Calculated properties

Crystal	Symmetry	System	observed	Theory	Remark	Result
rubidium silver fluoride (Rb3AgF7)	#127	-	-	r2SCAN	-	ΔE_f -2.16 eV/atom
holmium iron carbide (HoFeC2)	#38	-	-	r2SCAN	-	Fermi-level DOS projected onto Ho 5d orbitals (per eV per Ho atom) 0.29; Fermi-level DOS projected onto Fe 3d orbitals (per eV per Fe atom) 0.89; Fermi-level DOS projected onto C 2p orbitals (per eV per C atom) 0.13
CaLaTi2O6	Pmn21	(010) surface, ending in 2 O over La	-	r2SCAN	-	surface energy 1.37 J/m²
thallium lutetium copper sulfide (TlLu2CuS4)	#63	-	-	r2SCAN	-	hull distance 0.0 meV atom⁻¹; cohesive energy 4.93 eV/atom; ρ 7.06 g/cm3; formation enthalpy with spin-orbit coupling -1.601 eV/atom
Ag2Au	I4/mmm	+2% biaxial strain in the (001) plane	-	HSE06	-	calculated electronic band gap 0.00 eV
Ga2SiS5	#2	-	-	r2SCAN+rVV10	-	ρ 2.59 g/cm3; energy above the convex hull of competing phases 51 meV atom⁻¹; cohesive energy 4.02 eV/atom
La6C2NS3	#12	-	-	r2SCAN	-	bulk modulus K 94 GPa
copper tantalum fluoride (CuTaF6)	#148	electrons	-	HSE06 with spin–orbit coupling	The electrons are so heavy that they may hop rather than move in bands, which the calculation assumes	Seebeck coefficient (1e+18 cm⁻³ doping, 600 K) -882 μV K⁻¹; Seebeck coefficient (1e+19 cm⁻³ doping, 600 K) -684 μV K⁻¹; Seebeck coefficient (1e+20 cm⁻³ doping, 600 K) -485 μV K⁻¹; Seebeck coefficient (1e+21 cm⁻³ doping, 600 K) -285 μV K⁻¹
TaMnCo4	F-43m	-	-	OFR2	-	cell volume per atom 11.9 Å3/atom
In3GaAs4	P3m1	neutral Ga-on-In antisite (site 2 of 3), 32-atom cell, from the pure elements	-	HSE06	doubtful: it includes the strain energy of another functional's geometry	E_f -0.13 eV
In2Se2S	#109	In-site Mg, in the growth that favours it most	-	r2SCAN+rVV10 with HSE06 band edges	further charges may be stable	midgap formation energy 0.96 eV
Mn2Co6C	Fm-3m	-	-	r2SCAN	-	m(Mn) 3.54 μB; m(Co) 1.23 μB; m(C) -0.11 μB
lithium barium iron nitride (LiBa2Fe2N3)	#15	-	-	r2SCAN and HSE06	-	wavenumber of the highest-lying longitudinal polar phonon 647 1/cm
barium germanide (BaGe)	#63	-	-	r2SCAN	-	calculated electronic band gap 0.00 eV
TaFe2Rh intermetallic	#129	-	-	r2SCAN	the magnetic order is undecided	maximum local magnetic moment 2.98 μB; μ_0M 1.03 T; absolute spin polarisation at the Fermi level 5 %; ferromagnetic stabilization energy relative to the lowest competing magnetic order 1 meV per magnetic atom
NdDyS3	Pnma	-	-	HSE06	4f levels left out	calculated min. direct gap 1.50 eV
MgSiAs2	#122	-	optical gap 1.83 eV (at an unstated temperature)	HSE06	-	calculated E_CBM − E_VBM with spin-orbit coupling 1.76 eV
NiGaGe2O6	R3	on the lattice of NiGaPb2O6	-	r2SCAN	-	magnetic moment 0.20 μB/atom
Ti3Pt2Ga4 intermetallic	#12	-	-	r2SCAN	-	relative change in magnetic moment per unit volumetric strain, (dM/M)/(dV/V) 4.33; bulk modulus −V(∂P/∂V) 144 GPa
AgAuSb4	P2/m	-	-	r2SCAN+rVV10	-	maximum ρλ over the transport axes 12.3 ×10⁻¹⁶ Ω m²
Ba4YbRu3O12	Cm	-	-	r2SCAN	-	mean Bader charge on barium atoms 1.62 e; mean Bader charge on ytterbium atoms 2.09 e; mean Bader charge on ruthenium atoms 1.84 e; mean Bader charge on oxygen atoms -1.18 e
Na2BiInTe4	P2/m	-	-	r2SCAN+rVV10	-	mean Bader charge on sodium atoms 0.84 e; mean Bader charge on bismuth atoms 0.88 e; mean Bader charge on indium atoms 0.98 e; mean Bader charge on tellurium atoms -0.89 e
CrN2	P63/mmc	-	-	r2SCAN	-	largest eigenvalue of κ_lat (r2SCAN, phonon BTE, T = 300 K) 203.99 W/(m K)
LaPtSb	P63/mmc	-	-	r2SCAN	-	magnetic moment 0.00 μB/atom
titanium silicide (Ti2Si)	#140	-	-	r2SCAN	-	cell volume per atom 15.4 Å3/atom
silver gallium telluride (AgGa5Te8)	#111	-	-	r2SCAN+rVV10	-	C11 55.2 GPa; C12 34.8 GPa; C13 24.4 GPa; C33 47.5 GPa; C44 20.5 GPa; C66 32.7 GPa
Cu3NbSe4(110)/PtO2(100) junction	-	-	-	r2SCAN+rVV10	-	shortest interatomic distance across the interface 1.85 Å
zirconium nickel antimonide (ZrNi2Sb)	#225	-	-	LDA	-	calculated electronic band gap 0.00 eV
LaScO3/Ba0.5Sr0.5Sn0.75Ge0.25O3 heterojunction, (001) orientation, at the in-plane lattice constant of LaScO3	-	-	-	a dielectric-dependent hybrid with spin–orbit coupling	this method failed a lab check: barrier for electrons	E_c(Ba0.5Sr0.5Sn0.75Ge0.25O3) - E_c(LaScO3) -3.433 eV
strontium palladium platinum antimonide (Sr2PdPt3Sb4)	#115	-	-	r2SCAN	-	Fermi-level DOS projected onto Sr 4d orbitals (per eV per Sr atom) 0.37; Fermi-level DOS projected onto Pd 4d orbitals (per eV per Pd atom) 0.41; Fermi-level DOS projected onto Pt 5d orbitals (per eV per Pt atom) 0.35; Fermi-level DOS projected onto Sb 5s orbitals (per eV per Sb atom) 0.074; Fermi-level DOS projected onto Sb 5p orbitals (per eV per Sb atom) 0.49
PbTi2O6	C2/m	-	-	r2SCAN	-	n(Pb 6s) per atom summed over filled states 1.0; occupied Pb 6s band center relative to the valence band maximum -6.78 eV; n(Pb 6p) per atom summed over filled states 0.8; occupied Pb 6p band center relative to the valence band maximum -3.36 eV; n(Ti 3d) per atom summed over filled states 1.9; occupied Ti 3d band center relative to the valence band maximum -2.89 eV
La2ON	#166	-	-	r2SCAN	-	modulus of rigidity 68 GPa; elastic modulus (E) 173 GPa